{"formula": "MgIrZn2O6", "sg": "R3", "case": "neutral H interstitial, 40-atom cell, from the pure elements", "xc": "MS-PBEl", "remark": "doubtful: it includes the strain energy of another functional's geometry", "defect formation energy [eV]": -0.88}
{"formula": "Cu2HgSiSe4", "sg": "I-42m", "case": "holes", "xc": "r2SCAN+SOC", "remark": "The undoped crystal's own electrons and holes change the coefficient by 10 μV/K or more up to 10¹⁸ per cm³ at 300 K, up to 10¹⁹ at 600 K and up to 10²⁰ at 900 K, and the second set's often at heavier doping and lower temperature too. Those values, of which some even have their sign reversed, hang on the gap, and on giving electrons and holes the same relaxation time. r2SCAN usually makes a gap too narrow. HSE06 gives these bands a gap of 0.88 eV", "highest power factor over relaxation time (with a coefficient of at least 100 microvolt per K, 300 K) [×10¹⁰ W/(m K² s)]": 16}
{"formula": "ordered Zn0.5Cd0.5SiP1.5As0.5", "sg": "#1", "xc": "LDA", "remark": "doubtful", "mean electron mass [m_e]": 0.49}
{"formula": "LuSnO", "sg": "#129", "xc": "PBEsol+U", "calculated band gap [eV]": 0.00}
{"formula": "CsZnInF6", "sg": "#149", "xc": "SevenNet-l3i5 (machine-learned potential)", "lowest optical phonon at the zone centre (negative if imaginary) [cm⁻¹]": 54.31}
{"formula": "RhSF", "sg": "#156", "case": "point defect V_S, in the growth that favours it most", "xc": "r2SCAN+rVV10 with HSE06 band edges", "remark": "further charges may be stable", "formation energy with Fermi level in mid gap [eV]": 2.71}
{"formula": "RhIr2Te6", "sg": "#12", "xc": "r²SCAN", "bulk modulus [GPa]": 90}
{"formula": "CuCo5O8", "sg": "#166", "xc": "r2SCAN+U", "field gradient Vzz (Cu) [×10²¹ V/m²]": -1.19, "field gradient's asymmetry (Cu)": 0.00, "quadrupole coupling size (Cu) [MHz]": 6.31, "highest NQR line (Cu) [MHz]": 3.16}
{"formula": "MgBeZn3Se5", "sg": "Imm2", "xc": "r²SCAN", "volume [Å³/atom]": 22.2}
{"formula": "MgGa2SnAs4", "sg": "#121", "case": "(101)-oriented surface, Sn termination above As, from the bulk band edges", "xc": "HSE06", "surface ionization energy [eV]": 5.28}
{"formula": "CsRb2PuF6", "sg": "#14", "xc": "r2SCAN+U", "other spins edge below the valence band top [eV]": 4.39, "other spins edge above the conduction band bottom [eV]": 0.12}
{"formula": "BiMnGeO5", "sg": "C2/c", "case": "(110) surface, ending in O over GeO, from the bulk band edges", "xc": "r2SCAN+U", "surface ionization energy [eV]": 6.74}
{"formula": "distorted trirutile CrTa2O6", "xc": "r2SCAN+U", "Neel temperature [K]": 29, "mean field temperature [K]": 38, "Curie Weiss temperature [K]": 12, "magnon bandwidth [meV]": 7.3, "fastest magnon speed [km/s]": 1.7, "slowest magnon speed [km/s]": 1.0, "expt.": "Néel temperature = 10.3 K (by neutron diffraction, on a powder), Curie-Weiss temperature = -30 K (from the magnetic susceptibility, on a powder)"}
{"formula": "Cr4SnS8", "sg": "#216", "case": "(001)-oriented surface, 10.0 Å film", "xc": "LDA", "density of states within about 0.2 eV of the Fermi level [states/eV per atom]": 0.323, "spin polarisation near the Fermi level [%]": 71.97, "largest spin moment on one atom [μB]": 2.861}
{"formula": "CuHg3O4", "sg": "C2/c", "xc": "r2SCAN+U", "shear modulus [GPa]": 24, "Young's modulus [GPa]": 66}
{"formula": "LiMg7HgAu3Al4O16", "sg": "#10", "case": "no spin", "xc": "r2SCAN+rVV10", "energy of formation [eV/atom]": -2.54}
{"formula": "ordered In0.2Ga0.8Sb", "sg": "#160", "case": "at 600 K", "xc": "r2SCAN+rVV10", "cubic forces at classical thermal displacements percent of harmonic": 24, "four phonon percent of heat carrying phonons scattering": 32, "tunnelling percent of conductivity": 2}
{"formula": "Ti2Pt2InBi", "sg": "I-42d", "case": "at 600 K", "xc": "r²SCAN", "lattice thermal conductivity (a) [W/(m K)]": 4.1, "lattice thermal conductivity (b) [W/(m K)]": 4.1, "lattice thermal conductivity (c) [W/(m K)]": 3.8}
{"formula": "alumina covered by crystalline IrRe, with 7 O/nm² at the interface", "xc": "r2SCAN with HSE06 band edges", "remark": "a learned potential made the glass; doubtful", "hole barrier [eV]": 2.675}
{"formula": "FeTi3S6", "sg": "#163", "case": "(0001)-oriented surface, 3 S termination above FeTi2", "xc": "r²SCAN", "work function [eV]": 5.73}
{"formula": "YCo3C", "sg": "#221", "xc": "r²SCAN", "absorption of a small sphere in water (400 to 700 nm) [μm²/μm³]": 13, "absorption of a small sphere in water (700 to 1350 nm) [μm²/μm³]": 4.3}
{"formula": "CuIn3P2S2", "sg": "P-4m2", "xc": "r²SCAN", "lattice thermal conductivity along a at 300 K by the Boltzmann equation in r2SCAN [W/(m K)]": 8.20, "lattice thermal conductivity along b at 300 K by the Boltzmann equation in r2SCAN [W/(m K)]": 8.20, "lattice thermal conductivity along c at 300 K by the Boltzmann equation in r2SCAN [W/(m K)]": 6.40, "free path beyond which half of the heat is carried at 300 K by the Boltzmann equation in r2SCAN [nm]": 128.5, "mean lattice thermal conductivity with one isotope of each element at 300 K by the Boltzmann equation in r2SCAN [W/(m K)]": 7.62, "share of the heat-carrying phonons' scattering that is by four-phonon collisions at 300 K by the Boltzmann equation in r2SCAN [%]": 21.1}
{"formula": "ZnAlON", "sg": "#26", "case": "point defect V_Al", "xc": "HSE06", "transition level above valence band (-2/-3) [eV]": 3.00, "transition level below conduction band (-2/-3) [eV]": 0.44}
{"formula": "C9H5N", "sg": "P-1", "xc": "r2SCAN+rVV10", "energy above hull [meV/atom]": 469, "cohesive energy [eV/atom]": 5.40, "density [g/cm³]": 1.31}